DFT results

Formula & Space group & Case & Functional & Remark & Result & experiment \\
\hline
La2ZrFe9 & R-3m & - & r²SCAN + SOC & - & La orbital moment for magnetization along the c axis -0.015 μ_B & - \\
Ga$_{4}$Al$_{2}$AsSb$_{5}$ & P3m1, No. 156 & - & SevenNet-0 (machine-learned potential) & - & volume per atom 29.1 A^3/atom & - \\
Li15Mg9Pd11AgSn12 & P3m1 & wavelength: 633, thickness: 10 & PBEsol, for the best-conducting or the mean polarisation & - & lowest plasmon excitation energy (polarization-averaged or polarized along the best-conducting direction) 1.97 eV & - \\
C$_{18}$H$_{14}$AuCl$_{2}$PS & P$\bar{1}$, No. 2 & - & r²SCAN+rVV10 & - & m$_{h}$* (18° from b) 10 m0; effective hole mass 11° away from the [1$\bar{1}$$\bar{1}$] direction 18 m0 & - \\
alpha-tin selenide & Pnma, No. 62 & +1.5% [001] uniaxial strain & rev-vdW-DF2 & - & electron effective mass m* 0.17 m0 & - \\
alpha-triphosphorus pentanitride & C2/c, No. 15 & 300 K & r2SCAN meta-GGA & - & Λ$_{median}$ of heat-carrying phonons 10 nm; median heat-carrier speed 4.6 km s⁻¹; median phonon lifetime (heat-carrying modes) 2.5 ps & - \\
gallium selenide & P$\bar{6}$m2, No. 187 & - & r²SCAN+rVV10 & - & volume per atom 24.5 A^3/atom & volume 24.14 Å³/atom (diffraction) \\
CrCo$_{2}$ZnN & P4/mmm, No. 123 & - & r2SCAN meta-GGA & - & μ_Cr 1.85 μ_B; μ_Co 0.97 μ_B; μ_Zn -0.06 μ_B; μ_N -0.10 μ_B & - \\
amorphous Si3N4 & - & Cl on N's site, mean over sites, Fermi level at the valence band's top, against Cl2 molecules and N2 molecules & HSE06 hybrid DFT & this method failed its lab check in oxides; a learned potential made the glass; a lower structure may be missing; the carrier often lies away from the defect & ΔH$_{f}$ of the defect, charge state -1 6.02 eV & - \\
Y2MgPd2 & P4/mbm & - & r2SCAN meta-GGA & - & calculated density 6.19 g/cm3; E$_{compound}$ − E$_{competing}$ phases 3 meV/atom; cohesive energy per atom 4.41 eV per atom; N(E$_{F}$) 0.71 per eV per atom & - \\
C$_{6}$H$_{4}$Br$_{2}$O$_{2}$Te & Pc, No. 7 & - & r²SCAN+rVV10 & - & hole effective mass m$_{h}$* harmonically averaged over directions 1.867 m0 & - \\
Ca$_{2}$Pd$_{4}$Sn$_{3}$ & Cmce, No. 64 & - & r2SCAN meta-GGA & - & first-neighbor distance r(Pd–Sn) 2.69 Å; first-neighbor distance r(Ca–Pd) 2.98 Å & - \\
Li4CrO5 & C2/c & - & r2SCAN meta-GGA & - & ΔH$_{f}$ -2.07 eV per atom & - \\
Sr$_{2}$Sc & I4/mmm, No. 139 & - & rSCAN & - & volume per atom 42.3 A^3/atom & - \\
Y$_{2}$Mn$_{2}$O$_{7}$ & Fd$\bar{3}$m, No. 227 & - & r²SCAN+U & - & saturation magnetization 0.57 T & saturation moment per atom 0.4818 μB (powder, 5 K, magnetization versus field) \\
VCrMnGe & F$\bar{4}$3m, No. 216 & -2.4% [110] uniaxial strain & DFT (PBEsol) & doubtful & orbital magnetic moment μ$_{L}$ of the most magnetic species 0.012 μ_B; E$_{strain}$ 5.823 meV/atom; σ (uniaxial, tension positive) -6.201 GPa & - \\
ordered BaS$_{0.2}$Se$_{0.8}$ & Immm, No. 71 & (100)-oriented surface, 6.9-Å-thick slab & r2SCAN meta-GGA & - & E$_{surf}$ 0.75 J/m2 & - \\
BeMnSi$_{2}$O$_{6}$ & C2/c, No. 15 & - & r²SCAN+U & - & main component V$_{zz}$ of the EFG tensor at Be -0.25 ×10²¹ V/m²; Be-site field-gradient asymmetry parameter 0.58; abs(C$_{Q}$) for Be 0.317 MHz; maximum beryllium nuclear quadrupole resonance (NQR) frequency 0.167 MHz; main component V$_{zz}$ of the EFG tensor at Mn -6.76 ×10²¹ V/m²; Mn-site field-gradient asymmetry parameter 0.46 & - \\
C-type erbium disilicate & - & - & r2SCAN meta-GGA & - & shear modulus 67.4 GPa; Young's modulus 177 GPa; Poisson ratio (ν) 0.31; calculated density 5.97 g/cm3; modulus of hydrostatic compression 154 GPa; elastic anisotropy (universal index) 1.3 & Young's modulus 182 GPa (beta (type C), ceramic, 300 K, nanoindentation), density 5.78 g/cm³ (type C (monoclinic), powder, 293 K, pycnometer) \\
amorphous Ga87Zn7Sn6 oxide & - & - & r²SCAN+rVV10 & a learned potential made the glass & mass density (ρ) 5.358 g/cm3; Young's modulus 111.680 GPa; average number of nearest neighbors per cation 4.557; bond length averaged over all bonds 1.908 Å; energy of formation ΔE$_{f}$ -1.962 eV per atom & - \\
Li$_{4}$SmTm$_{3}$Te$_{8}$ & R$\bar{3}$m, No. 166 & - & HSE06 hybrid DFT & 4f levels left out & computed electronic band gap 1.57 eV & - \\
LaBS3 & Pna21 & - & HSE06 hybrid DFT & - & high-frequency dielectric constant 5.61; optical refractive index 2.37; optical anisotropy Δn 0.109; reflectance R (hν < E$_{g}$) 0.165; electronic contribution to the polarizability 15.4 Å³ per formula unit & - \\
Sc4InAlN2 & P-6m2 & - & r2SCAN meta-GGA & - & main component V$_{zz}$ of the EFG tensor at In -28.7 ×10²¹ V/m²; In-site field-gradient asymmetry parameter 0.00; abs(C$_{Q}$) for In 535 MHz; maximum indium nuclear quadrupole resonance (NQR) frequency 89.2 MHz; main component V$_{zz}$ of the EFG tensor at Al -5.43 ×10²¹ V/m²; Al-site field-gradient asymmetry parameter 0.00 & - \\
tetragonal lanthanum vanadate & - & vacant O site (Va$_\text{O}$) & DD-RSH-CAM & further charges may be stable & (+/0) thermodynamic transition level above the valence band edge 4.59 eV; (+/0) thermodynamic transition level below the conduction band edge 1.67 eV & - \\